{"compound": "wurtz-stannite AgCd2GaSe4", "method": "PBEsol", "theoretical electronic band gap [eV]": 0.41, "experiment": "band gap 1.7 eV (293 K, optical absorption edge)"}
{"compound": "Hf2SnS3Se3", "space_group": "P3m1, #156", "system": "ε_biax = +3% in the (0001) plane", "method": "r²SCAN+D3(BJ)", "theoretical electronic band gap [eV]": 0.79}